1. Mn (Pm-3n): LAK theoretical energy band gap 0.00 eV [expt.: Mn (P4132): band gap 0 eV (a metal, no gap)]
2. CuS3TiTl (P2_1/m): HSE theoretical energy band gap 1.03 eV
3. CsF6KNb (P-31c): r²SCAN theoretical energy band gap 0.91 eV
4. C8H20AsLiO4 (C2/c): HSE06+D3(BJ) theoretical energy band gap 1.31 eV
5. MnTe3Y (Cmcm): HSE06+D3 theoretical energy band gap 0.00 eV
6. CrTa3Zr2 (R-3m): PBEsol+DMFT theoretical energy band gap 0.00 eV
7. AcK4Np3O12 (Im-3m): HSE theoretical energy band gap 2.77 eV
8. KS4Ta (P1): HSEsol theoretical energy band gap 2.04 eV
9. CaRu2Ga2B (P4/mmm): r²SCAN theoretical energy band gap 0.00 eV
10. Sr2NaO2I (R-3m): evGW@r2SCAN theoretical energy band gap 3.84 eV
11. Cu7Ga8NaO16 (P1): DD-r2SCANH with spin-orbit coupling theoretical energy band gap 2.09 eV
12. C38H30Ge2O2Pt (P-1): HSE theoretical energy band gap 2.31 eV
13. Ba8P4OF2 (I4/mmm): r2SCAN+rVV10 theoretical energy band gap 0.77 eV
14. AlCsS2 (Ama2): EV93 theoretical energy band gap 3.76 eV
15. Ta5Ti2(100) surface (I4/mmm), 8.2 Å film: r²SCAN theoretical energy band gap 0.00 eV
16. TaTe3 (P2_1/m): r2SCAN+rVV10 theoretical energy band gap 0.00 eV
17. AgLaSe4Sr2 (P2/m): HSE theoretical energy band gap 1.71 eV
18. Br4Cl2Cs2S (I4/mmm): GGA-PBEsol theoretical energy band gap 1.43 eV
19. InMn2Rh3 (P4/mmm): LDA (VWN) theoretical energy band gap 0.00 eV
20. Ba4Mo3O12Sr (Immm): HSE theoretical energy band gap 0.78 eV
21. BiIMgO6 (P312): HSE theoretical energy band gap 3.03 eV
22. AuCl4P (P2_1/c): r2SCAN+rVV10 theoretical energy band gap 2.38 eV
23. HfTi2Si3 (P-1): GGA-PBEsol theoretical energy band gap 0.00 eV
24. ordered Sn0.1Ge0.5Si0.4 (P2_1): HSE theoretical energy band gap 0.90 eV